formula  space group  case  theory  result  observed
Fe₂KO₈Rb₃  P3̄m1, trigonal  -  r²SCAN+U  shortest Fe–O distance 1.62 angstrom; shortest K–O distance 2.59 angstrom; shortest Rb–O distance 2.74 angstrom  -
CuGe₂O₇Sr₂  P4̄2₁m, tetragonal  -  r2SCAN meta-GGA  abs(CQ) for Cu 110 MHz; highest Cu NQR frequency 55.0 MHz; electric field gradient Vzz at Ge 9.30 ×10²¹ V/m²; asymmetry parameter η of the Ge EFG tensor 0.71; abs(CQ) for Ge 44.1 MHz; highest Ge NQR frequency 7.04 MHz  -
Cs₂I₆SrV  Fm3̄m, cubic  -  r²SCAN+U+rVV10  cell volume per atom 43.7 A^3/atom  -
Ca2Ni4RhSb3  P-4m2  -  r2SCAN meta-GGA  Poisson's coefficient ν 0.38; density 7.05 g/cm^3; bulk modulus (K) 97.2 GPa  -
Li₂PtSb  F4̄3m, cubic  (1 1 0) slab  r2SCAN meta-GGA  surface energy per unit area 0.73 J/m2  -
MgMn2Te3  P63/mcm  -  HSE06 hybrid DFT  calculated direct gap Eg^dir 1.46 eV; bandgap calculated with spin–orbit coupling (SOC) 1.07 eV  -
La₂S₂Te  Immm, orthorhombic  -  r²SCAN+rVV10  me*[100] 0.40 m_e; effective mass of electrons along the crystallographic c axis 1.1 m_e; me* along b 2.2 m_e  -
Td-MoTe₂  -  -  r²SCAN+rVV10  absorptive part of the interband relative permittivity at 3 eV 18; absorptive part of the interband relative permittivity at 5 eV 11  -
AlCuIrPt  F4̄3m, cubic  -  GGA-PBEsol  bulk resistivity at room temperature 5.6 μΩ·cm  -
RbKBa2P2  P-4m2  1 + 1 superlattice  GGA-PBEsol  directionally averaged hole effective mass (harmonic mean) 1.138 m_e; Hill-averaged shear modulus GH 11.07 GPa; VRH-averaged elastic modulus E 29.02 GPa; ν (Hill average) 0.310; polycrystalline longitudinal elastic wave velocity vl 3.410 km/s; transverse elastic wave velocity in the polycrystal 1.788 km/s  -
KAuSe  Cmcm  at 300 K  r²SCAN+rVV10  CV per unit volume 1.41 MJ/(m³ K); cubic anharmonic force as a percentage of the harmonic force at classical thermal displacements 25  -
BiO2  I41/amd  -  BEEF-vdW  cell volume per atom 18.4 A^3/atom  BiO2 (P21/m): volume 23.80 Å³/atom (298 K, diffraction)
Mo2Pd5Pt5  C2/m  -  r2SCAN meta-GGA  shortest Mo–Pt distance 2.69 angstrom; distance between nearest platinum atoms 2.69 angstrom; shortest Mo–Pd distance 2.73 angstrom; shortest Pd–Pt distance 2.73 angstrom  -
CaO₅Ti₂  Cmcm, orthorhombic  -  r2SCAN meta-GGA  hull distance 74 meV atom⁻¹; cohesive energy (E_coh) 6.54 eV per atom; density 3.56 g/cm^3  -
InN₂Sc  P3, trigonal  -  r2SCAN meta-GGA  density 5.65 g/cm^3; energy above the lowest-energy combination of other phases 146 meV atom⁻¹; cohesive energy (E_coh) 4.99 eV per atom; DOS at the Fermi level 0.05 per eV per atom  -
La₂N₃NbO₃Ti  Pm, monoclinic  -  HSE06 hybrid DFT  cell volume per atom 12.7 A^3/atom  -